Compound  Space group  System  Functional  Remark  Result  experiment
AsB₂P  P4̄m2, tetragonal  interstitial H atom, defect formation energy minimized over growth conditions  r2SCAN with HSE06 band edges  -  formation energy with Fermi level in mid gap 3.00 eV  -
BiPd₅  C2/m, monoclinic  -  r²SCAN  -  elastic constant (C11) 215 GPa; elastic constant (C12) 134 GPa; elastic constant (C13) 118 GPa; elastic constant (C22) 196 GPa; elastic constant (C23) 124 GPa; elastic constant (C33) 237 GPa  -
Mg4Ru5P2  Pbam  -  r²SCAN  -  states at the Fermi level 0.49 per eV per atom  -
PdRu2O5  Pmn21  -  r²SCAN  -  density 7.42 g/cm³; cohesive energy 4.71 eV/atom; states at Fermi level 0.58 per eV per atom  -
AlMg₂Pd₈  C2/m, monoclinic  -  r²SCAN  -  mean interband ε2 from 800 to 2500 nm 39  -
CsRbYb2Bi2  P4mm  -  r2SCAN+rVV10  -  nearest neighbours (Yb–Bi) 3.20 Å; nearest neighbours (Cs–Bi) 3.87 Å; nearest neighbours (Rb–Bi) 3.90 Å  -
AsCrInO₆  P4₂nm, tetragonal  -  r2SCAN+U  -  bulk modulus 220 GPa  -
Cs2AgVS4  Fddd  -  rVV10  -  volume 30.7 Å³/atom  volume 30.87 Å³/atom (diffraction)
FeO₈P₂V  P1, triclinic  -  r2SCAN+U  -  elastic constant (C45) -6.7 GPa; elastic constant (C46) -5.4 GPa; elastic constant (C56) 4.8 GPa  -
ordered Sn₀.₅Ge₀.₂₅Si₀.₂₅  Pmm2, orthorhombic  -  GFN1-xTB (tight binding)  without LO-TO splitting  highest zone-center phonon frequency 345 cm-1  -
Po₂Th  P3̄m1, trigonal  -  HSE06+D3  -  volume 38.8 Å³/atom  -
As₂Pd₄Y  P4₂/mnm, tetragonal  (221) facet  r²SCAN  -  surface energy 1.15 J/m2  -
AlGaPt₂Sr  I4̄m2, tetragonal  -  HSE06  -  lowest optical phonon at the zone centre (negative if imaginary) 94.23 cm⁻¹  -
ordered Rb₀.₅K₁.₅NaAs  P3m1, trigonal  -  r2SCAN+rVV10  -  mean electron effective mass 0.16 m_e  -
Gd₅O₂₄Y₁₁  P1, triclinic  (001) facet, top layer YO₂, then Y₂O₂, from the bulk band edges  HSE06  -  surface ionization energy 5.90 eV  -
Co₂CuO₅Si  C2/m, monoclinic  -  derived from displacements and Berry phases for the dielectric response (r2SCAN+U)  -  lowest polar vibration 85 cm⁻¹  -
Br₂NbS₂  C2/m, monoclinic  2D sheet, 2L  HSE06+D3  -  calculated smallest direct gap 2.593 eV  -
NiS₅Ta₂  Cmcm, orthorhombic  (010) facet, top layer 2 S, then 2 S and S  r2SCAN+rVV10  -  surface energy 0.16 J/m2  -
SiC2N4  Pn-3m  +3% biaxial strain in the (001) plane  vdW-DF2  -  mean electron effective mass 0.84 m_e  -
F₂NP  Cmc2₁, orthorhombic  free holes  r2SCAN + SOC  -  highest power factor over relaxation time (300 K) 38 ×10¹⁰ W/(m K² s); highest power factor over relaxation time (600 K) 59 ×10¹⁰ W/(m K² s); highest power factor over relaxation time (900 K) 69 ×10¹⁰ W/(m K² s)  -
15R-SiC  R3m  Ni on Si's site, site 3a at 0 0 0  HSE06  -  transition level above valence band (+1/0) 0.42 eV; transition level below conduction band (+1/0) 2.43 eV; transition level above valence band (0/-1) 0.96 eV; transition level below conduction band (0/-1) 1.89 eV; transition level above valence band (-1/-2) 2.36 eV; transition level below conduction band (-1/-2) 0.50 eV  -
Br₃FeTl  Pnma, orthorhombic  -  r2SCAN+U+rVV10  -  elastic constant (C44) 15.2 GPa; elastic constant (C55) 12.8 GPa; elastic constant (C66) 20.2 GPa  -
As₁₄Sr₃  P2₁/c, monoclinic  -  HSE06  -  calculated band gap 1.63 eV  -
Al₃Ir₂Lu  P6/mmm, hexagonal  -  r²SCAN  -  phonon-limited resistivity at 300 K 18.5 μΩ cm  -